Computed values

At the PBEsol+DMFT level, BaMn2NP (No. 63) (P = 5 GPa) (remark: not the ground state) shows a coefficient of the T-linear term in the electronic heat capacity of 68.75 mJ/(mol K²).
According to r2SCAN+U, CuCrO3 (copper chromium oxide) (No. 12) has an E_hull of 72 meV/atom, a total DOS at the Fermi energy of 0.39 per eV per atom, an unrenormalized Sommerfeld coefficient γ_0 of 4.65 mJ/(mol K²) and a crystal density of 5.52 g/cm3.
According to r2SCAN, CaLaPt4Sn2 intermetallic (No. 187) has an E_hull of 87 meV/atom, a cohesive energy per atom of 5.32 eV/atom, a total DOS at the Fermi energy of 0.53 per eV per atom, an unrenormalized Sommerfeld coefficient γ_0 of 10.08 mJ/(mol K²), a crystal density of 11.68 g/cm3 and an energy of formation including the spin-orbit interaction of -0.879 eV/atom.
According to r2SCAN, Ca4IrPd intermetallic (No. 15) has an E_hull of 5 meV/atom, a cohesive energy per atom of 3.72 eV/atom, a total DOS at the Fermi energy of 0.40 per eV per atom, an unrenormalized Sommerfeld coefficient γ_0 of 5.64 mJ/(mol K²), a crystal density of 4.66 g/cm3 and an energy of formation including the spin-orbit interaction of -0.441 eV/atom.
According to r2SCAN+U, Cu3MgFe2O8 (copper magnesium iron oxide) (No. 166) has a vibrational entropy at 50 K of 8 J/(mol K), a vibrational entropy at 100 K of 46 J/(mol K), a vibrational entropy at 200 K of 153 J/(mol K), a vibrational entropy at 298 K of 251 J/(mol K), a vibrational entropy at 600 K of 463 J/(mol K) and a vibrational entropy at 1000 K of 634 J/(mol K).
According to r2SCAN, ScPd3 intermetallic (No. 194) has an E_hull of 20 meV/atom, a cohesive energy per atom of 4.93 eV/atom, a total DOS at the Fermi energy of 0.29 per eV per atom, an unrenormalized Sommerfeld coefficient γ_0 of 2.76 mJ/(mol K²) and a crystal density of 9.57 g/cm3.
At the r2SCAN level, Cu2V2O7 (P-1) shows a vibrational entropy at 50 K of 16 J/(mol K), a vibrational entropy at 100 K of 58 J/(mol K), a vibrational entropy at 200 K of 146 J/(mol K), a vibrational entropy at 298 K of 220 J/(mol K), a vibrational entropy at 600 K of 380 J/(mol K) and a vibrational entropy at 1000 K of 512 J/(mol K).
According to PET-OMAD-S (machine-learned potential), antifluorite Mg2Ge (No. 225) has a frequency of the lowest Γ-point optical mode (negative values denote imaginary frequencies) of 209.8 cm-1, an average linear thermal expansion coefficient at 300 K of 20.59 10⁻⁶/K, a Grüneisen coefficient at a temperature of 300 K of 1.677, a C_P(T = 300 K) of 71.82 J/(mol K) and a standard entropy at 298.15 K of 91.77 J/(mol K). When it is measured, the linear thermal expansion coefficient is 15 10⁻⁶/K (300 K), the Grüneisen parameter is 1.46 (polycrystal, 295 K, macroscopic value from thermal expansion and calorimetry), the heat capacity is 69.62 J/(mol K) (300 K) and the standard entropy is 20.67 cal/(mol K) (298 K).
According to PBEsol+DMFT, Ni2Bi intermetallic (No. 227) has a coefficient of the T-linear term in the electronic heat capacity of 39.66 mJ/(mol K²).
According to PBEsol+DMFT, HfCrP (hafnium chromium phosphide) (No. 189) has a coefficient of the T-linear term in the electronic heat capacity of 5.922 mJ/(mol K²).
According to PET-OMat corrected by r2SCAN+rVV10, by thermodynamic integration, Y8C3N (R-3m) has a heat of fusion by a potential corrected by DFT of 329 kJ/mol, a volume change on fusion from a machine-learning potential with DFT corrections of 4.3 % and a m.p. of 1827 K.
According to a learned potential, quasi-harmonic to first order, at constant pressure, without any electrons' part, on a structure that the potential relaxed and DFT didn't, MgP2N4 (No. 148) has a molar heat capacity C_p at 300 K using a machine-learning force field of 97.3 J/(mol K).
According to PBEsol+DMFT, MnNiSi (manganese nickel silicide) (No. 8) has a coefficient of the T-linear term in the electronic heat capacity of 15.771 mJ/(mol K²).
At the r2SCAN level, Y5Ru4Rh intermetallic (No. 123) shows an E_hull of 22 meV/atom, a cohesive energy per atom of 5.54 eV/atom, a total DOS at the Fermi energy of 0.53 per eV per atom, an unrenormalized Sommerfeld coefficient γ_0 of 12.4 mJ/(mol K²) and a crystal density of 8.07 g/cm3.
At the r2SCAN level, Th3Ni5 intermetallic (No. 189) shows an E_hull of 1 meV/atom, a cohesive energy per atom of 5.54 eV/atom, a total DOS at the Fermi energy of 0.57 per eV per atom, an unrenormalized Sommerfeld coefficient γ_0 of 10.72 mJ/(mol K²), a crystal density of 11.21 g/cm3 and an energy of formation including the spin-orbit interaction of -0.432 eV/atom.
At the PBEsol+DMFT level, LaRu2Si2B (P4/mmm) shows a coefficient of the T-linear term in the electronic heat capacity of 5.358 mJ/(mol K²).
According to PBEsol+DMFT, RhAl2 intermetallic (No. 225) has a coefficient of the T-linear term in the electronic heat capacity of 3.429 mJ/(mol K²).
According to PBEsol+DMFT, HfTiTa2Cr2 intermetallic (No. 12) has a coefficient of the T-linear term in the electronic heat capacity of 16.632 mJ/(mol K²).
According to r2SCAN+rVV10, InGaAsP (No. 160) has an isochoric heat capacity C_V at T = 50 K of 28.4 J/(mol K), an isochoric heat capacity C_V at T = 100 K of 56.4 J/(mol K), an isochoric heat capacity C_V at T = 200 K of 83.2 J/(mol K), an isochoric heat capacity C_V at T = 298 K of 91.6 J/(mol K), an isochoric heat capacity C_V at T = 600 K of 97.6 J/(mol K) and an isochoric heat capacity C_V at T = 1000 K of 98.8 J/(mol K).
At the r2SCAN level, Nb2Ru5Ge (Pbam) shows an E_hull of 0.0 meV/atom, a cohesive energy per atom of 6.38 eV/atom, a total DOS at the Fermi energy of 0.65 per eV per atom, an unrenormalized Sommerfeld coefficient γ_0 of 12.32 mJ/(mol K²) and a crystal density of 10.92 g/cm3.
At the PBEsol+DMFT level, NbSn intermetallic (No. 63) shows a coefficient of the T-linear term in the electronic heat capacity of 2.698 mJ/(mol K²).
At the r2SCAN level, SrCu2O2 (strontium copper oxide) (No. 141) shows an isochoric heat capacity C_V at T = 50 K of 36.0 J/(mol K), an isochoric heat capacity C_V at T = 100 K of 67.5 J/(mol K), an isochoric heat capacity C_V at T = 200 K of 93.5 J/(mol K), an isochoric heat capacity C_V at T = 298 K of 106.5 J/(mol K), an isochoric heat capacity C_V at T = 600 K of 119.0 J/(mol K) and an isochoric heat capacity C_V at T = 1000 K of 122.5 J/(mol K).
At the r2SCAN level, Ti6Fe5 intermetallic (No. 71) shows an E_hull of 109 meV/atom, a cohesive energy per atom of 4.77 eV/atom, a total DOS at the Fermi energy of 0.40 per eV per atom, an unrenormalized Sommerfeld coefficient γ_0 of 10.3 mJ/(mol K²) and a crystal density of 6.32 g/cm3.
At the r2SCAN+U+rVV10 level, Cs2AgCuBr4Cl2 (No. 139) shows an E_hull of 21 meV/atom, a total DOS at the Fermi energy of 0.09 per eV per atom, an unrenormalized Sommerfeld coefficient γ_0 of 2.1 mJ/(mol K²) and a crystal density of 4.71 g/cm3.